PET-MAD-S 1.6 (machine-learned potential) predicts that GaAl$_{2}$Sb$_{2}$As (I$\bar{4}$m2) has an elastic constant C44 of 43.00 GPa, a Poisson's ratio (Hill average) of 0.257, a Vickers hardness (empirical estimate) of 4.869 GPa, a longitudinal speed of sound in a polycrystal of 4.662 km/s, a transverse speed of sound in a polycrystal of 2.668 km/s and an elastic Debye temperature of 294.1 K.

r²SCAN predicts that CaBi (P6$_{3}$/mmc) has a density of 6.20 g/cm³, a cohesive energy of 2.95 eV/atom and a states at Fermi level of 0.656 per eV per atom.

PBEsol predicts that Hf$_{2}$Pd (I4/mmm) (-0.5% biaxial strain in the (001) plane) has a volume of 19 Å³ per atom. In experiments on unstrained Hf2Pd (I4/mmm), the volume is 19.48 Å³/atom (diffraction).

PBEsol, fully quasi-harmonic predicts that thorium monoantimonide (Fm$\bar{3}$m) has a mean linear thermal expansion at 300 K in the full quasi-harmonic approximation by PBEsol of 7.2 10⁻⁶/K.